Calculated properties

- Ba6BiSe2Br3 [C2/m, monoclinic]: r2SCAN+rVV10 DOS at EF with SOC 0.37 per eV per atom
- face-centered cubic Pt (111)/rhombohedral BaSnF6 (11-20) interface: r2SCAN+rVV10 smallest cross-interface atomic separation 2.50 Å, interface dipole 0.37 eV
- SrIn4 [I4/mmm, tetragonal]: r2SCAN meta-GGA real part of the dielectric function at 633 nm -0.24, imaginary part of the relative permittivity at 633 nm 28
- C36H30Cl4O2P2Ti [P-1, triclinic]: r2SCAN+rVV10 shifted to the HSE06 gap long-wavelength refractive index 1.81, optical dielectric constant 3.28, refractive index n (λ = 589 nm) 1.87, optical anisotropy Δn in the long-wavelength limit 0.092, birefringence at a wavelength of 589 nm 0.110, constringence 19
- sillimanite (Al2SiO5): r2SCAN meta-GGA V/N 10.4 Å^3/atom [expt.: volume = 10.37 Å³/atom (diffraction)]
- Sn2Cd3Se2Te3 [R-3m, rhombohedral]: r2SCAN meta-GGA volumetric mass density 6.716 g/cc, average nearest-neighbor distance ⟨dNN⟩ 2.996 Å, a-axis lattice constant 4.266 Å, lattice parameter c 52.49 Å, average of the 6 shortest interatomic distances from the Cd site 2.956 Å
- MgHg2CdTe4 [I-42m, tetragonal]: r2SCAN+rVV10 V/N 34.3 Å^3/atom
- CaGaAl [P-6m2, hexagonal]: r2SCAN meta-GGA unscreened Drude plasma energy 5.28 eV, smallest eigenvalue of the unscreened plasma frequency tensor 4.04 eV, lowest plasmon frequency 13.22 eV, solar-weighted absorptance of an optically thick sample 40 %, luminous transmittance T_lum for a 10 nm thin film 23 %, energy width ΔE of the hyperbolic window 0.62 eV